Simulation summary

compound, space group, case, measured, functional, remark, atomic volume [Å³ per atom]
MgCo8Al7, Pm-3m, -, -, revTPSS, -, 11.4
Cs2MgI2Cl2, I4/mmm, -, -, r2SCAN, -, 37.4
rhombohedral IrGa, R-3m, -, IrGa (Pm-3m): volume 13.55 Å³/atom (diffraction), MS0, -, 14.0
hexagonal La2Cu2SnSi, P-6m2, -, -, r2SCAN, -, 23.4
rhombohedral NaLiPb2Cl6, R3, -, -, r2SCAN+rVV10, -, 25.8
tetragonal Pd9SnGe2, P4/mmm, -, -, r2SCAN, -, 15.2
orthorhombic Pr3Be4Si4, Immm, -, -, r2SCAN, -, 17.7
zinc-blende aluminum antimonide, -, at 3 GPa, AlSb (F-43m) at ambient pressure: volume 28.86 Å³/atom (diffraction), MS-PBEl, -, 28.6
tetragonal RuRh2Ga3, P4/mmm, -, -, r2SCAN, -, 13.5
monoclinic In2TeS4, C2/m, -, -, PBEsol+D3(BJ), doubtful: it relaxed to a cell whose proportions differ from the given one's by over 8%, 23.2
triclinic NaAu(CN3S2)2·3H2O, P-1, -, "volume 13.53 Å³/atom (90 K, diffraction)", r2SCAN+rVV10, -, 13.1
rhombohedral K3B6O10Br, R3m, -, "volume 13.12 Å³/atom (296 K, diffraction)", r2SCAN, -, 13.1